Calculated properties

Calculations on MgCd₅S₃Te₃ (No. 156) with MACE-MPA-0 (machine-learned potential) yield an average volume per atom of 31.1 Å³ per atom.

Calculations on MnTiSb₂ (No. 164) with r2SCAN yield an average volume per atom of 21.8 Å³ per atom.

Calculations on PrCu4Al (Cmmm) with r2SCAN yield an average volume per atom of 15.9 Å³ per atom.

Calculations on Nb₅Si₂Sb (No. 140) with r2SCAN yield an average volume per atom of 17.1 Å³ per atom.

With LDA, we obtain for SrGaB₂S₆ (No. 148) an average volume per atom of 20.7 Å³ per atom.

Calculations on KHoMo₂O₈ (No. 60) with r2SCAN yield an average volume per atom of 15.4 Å³ per atom. In experiments on KHoMo2O8 (Pbcn), the volume is 15.24 Å³/atom (273 K, diffraction).

Calculations on Ba₆Ge₂Bi (No. 71) with r2SCAN yield an average volume per atom of 42.4 Å³ per atom.

With optB88-vdW, we obtain for LaBiSc₂O₆ (No. 44) an average volume per atom of 13.5 Å³ per atom.

With optB88-vdW, we obtain for HfPSe (No. 71) an average volume per atom of 19.2 Å³ per atom.

Calculations on Cu₂ZnNiO₅ (No. 2) with r2SCAN+U yield an average volume per atom of 9.9 Å³ per atom.

Calculations on C49 TiSi2 (Cmcm) with rev-vdW-DF2 yield an average volume per atom of 14.4 Å³ per atom. As measured, TiSi2 (Fddd) has a volume of 14.14 Å³/atom (diffraction).

With PBEsol, we obtain for Cs₄RbCuSb₂ (No. 166) (+2% [1-100] uniaxial strain) an average volume per atom of 42.3 Å³ per atom.

Calculations on 3R-MoSe₂ ((0001) plane strained biaxially by -1.2%) with r2SCAN+D3(BJ) yield an average volume per atom of 20.1 Å³ per atom.

With r2SCAN+U, we obtain for CuPtF6 (Cc) an average volume per atom of 12.0 Å³ per atom. As measured, CuPtF6 (P-1) has a volume of 12.28 Å³/atom (diffraction).

Calculations on ThCu₄Si₃ (No. 123) with r2SCAN yield an average volume per atom of 15.5 Å³ per atom.

Calculations on PdPtNi₂Ge₂ (No. 99) with PET-OMat-S (machine-learned potential) yield an average volume per atom of 13.9 Å³ per atom.

Calculations on TaIrGa (No. 187) with r2SCAN yield an average volume per atom of 15.3 Å³ per atom.

With MACE-MPA-0 (machine-learned potential), we obtain for Ti₄SbN₂S (No. 187) an average volume per atom of 13.3 Å³ per atom.

Calculations on Mn₂CoRh₉ (No. 123) with r2SCAN yield an average volume per atom of 13.6 Å³ per atom.

Calculations on Ba₂SrRhSe₆ (No. 225) with PET-OMat-S (machine-learned potential) yield an average volume per atom of 30.4 Å³ per atom.

Calculations on HfMnP (No. 62) with r2SCAN yield an average volume per atom of 14.3 Å³ per atom.

Calculations on Rb₂KCdF₆ (No. 2) with r2SCAN yield an average volume per atom of 18.9 Å³ per atom.

With r2SCAN, we obtain for SrSiN₂ (No. 33) an average volume per atom of 13.6 Å³ per atom. As measured, SrSiN2 (P21/c) has a volume of 13.71 Å³/atom (150 K, diffraction).

Calculations on Cu₂ZrO₄ (No. 2) with r2SCAN yield an average volume per atom of 11.0 Å³ per atom.

With r2SCAN, we obtain for ZrTiRh₄Zn₂ (No. 123) an average volume per atom of 14.6 Å³ per atom.

With r2SCAN, we obtain for Cu₃PS₄ (No. 215) an average volume per atom of 17.2 Å³ per atom. Measurements on Cu3PS4 (Pmn21) find a volume of 17.52 Å³/atom (diffraction).

With PET-MAD-S 1.6 (machine-learned potential), we obtain for ZnAs (No. 61) (-0.8% [010] uniaxial strain) an average volume per atom of 19.3 Å³ per atom. When unstrained ZnAs (Pbca) is measured, the volume is 19.46 Å³/atom (100 K, diffraction).

With r2SCANh, we obtain for Sr3Ge2O7 (I4/mmm) an average volume per atom of 12.0 Å³ per atom.

Calculations on TiNb4 (I4/m) with r2SCAN yield an average volume per atom of 17.8 Å³ per atom.

Calculations on In2AlGa3Se6 (P-1) (P-1 order with 20% unlike pairs) with rev-vdW-DF2 yield an average volume per atom of 26.5 Å³ per atom.

Calculations on Mg₂Hg₂S₃Se (No. 160) with PBEsol yield an average volume per atom of 24.7 Å³ per atom.

With MACE-MPA-0 (machine-learned potential), we obtain for In₂MnZnF₆ (No. 225) ((110) plane strained biaxially by +1%) an average volume per atom of 15.7 Å³ per atom.